1. ordered In1.5Ga0.5O3 in No. 148, Ag_i defect: a hydrogen-like model (on r2SCAN's band mass) (remark: a hydrogen-like estimate) defect donor level below the conduction band edge 0.02 eV
2. Mn2GeO4 (manganese orthogermanate) in No. 122: hybrid DFT (HSE06) average altermagnetic spin splitting (HSE06) 0.033 eV
3. C5H4AgN2O6Re in No. 14: r2SCAN+rVV10 average QTAIM charge of Ag 0.72 e, average QTAIM charge of Re 2.92 e, average QTAIM charge of C 0.79 e, average QTAIM charge of O -1.04 e, average QTAIM charge of N -1.27 e, average QTAIM charge of H 0.29 e
4. ThRuHg in No. 63: DFT (r2SCAN) V/N 22.6 Å^3/atom
5. SiSbTe3 in Cm, Cm order with 33% unlike pairs: hybrid DFT (HSE06) calculated VBM–CBM gap 0.00 eV [expt.: SiSbTe3 (R-3): band gap 0.6 eV (powder, optical absorption edge)]
6. VF4 (vanadium tetrafluoride) in No. 12: r2SCAN+U+rVV10 formation enthalpy -2.93 eV per atom [expt.: VF4 (hexagonal): formation enthalpy -1403.3 kJ/mol (298 K)]
7. KHPo in No. 6: r2SCAN+rVV10 density of states at the Fermi energy including spin-orbit interaction 0.35 per eV per atom
8. Gd9Bi5O5 in P4/n: DFT (r2SCAN) maximum spin moment within an atomic sphere 6.91 μ_B, mean spin splitting ⟨ΔE_s⟩ of the filled bands (topmost 1 eV) 0.010 eV, average spin splitting within 1 eV above the conduction band minimum 0.005 eV, energy of the lowest competing magnetic order relative to the lowest altermagnetic order -0.1 meV per magnetic atom
9. CuAl2-type Ta2Ni in I4/mcm, (312) surface, no spin: DFT (r2SCAN) E_surf 2.93 J/m^2
10. Sr2Pd6AuSb in C2/m, 121Sb Mössbauer spectrum: DFT (r2SCAN) δ(Sb) relative to InSb 1.73 mm/s, Sb Mössbauer quadrupole coupling constant e²qQ 6.13 mm/s, antimony electric field gradient (V_zz) -14.0 ×10²¹ V/m², electric field gradient asymmetry η at the antimony nucleus 0.29
11. ZnBe2S3 in No. 119: hybrid DFT (HSE06) V/N 16.1 Å^3/atom
12. Sr2BN2F in No. 62, C_N defect, site 4c at 0.15 0.25 0.93: DD-RSH-CAM (0/+1) charge transition level above the VBM 1.40 eV, (0/+1) charge transition level below the CBM 3.61 eV, (-1/0) charge transition level above the VBM 2.53 eV, (-1/0) charge transition level below the CBM 2.48 eV
13. SrZnHf2N4 in No. 63, electrons as charge carriers: HSE06+SOC Seebeck coefficient at 600 K and a carrier concentration of 1e+18 cm⁻³ -520 uV/K, Seebeck coefficient at 600 K and a carrier concentration of 1e+19 cm⁻³ -324 uV/K, Seebeck coefficient at 600 K and a carrier concentration of 1e+20 cm⁻³ -144 uV/K
14. Y3Ru2 in No. 139: r2SCAN+rVV10 formation enthalpy -0.32 eV per atom
15. Mg3Si2 in No. 15: DFT (r2SCAN) real part of the relative permittivity at 633 nm 24, imaginary permittivity ε″ at 633 nm 36
16. Rb2LaBiS4 in No. 10, at 1 GPa: hybrid DFT (HSE06) calculated minimum vertical band gap 2.937 eV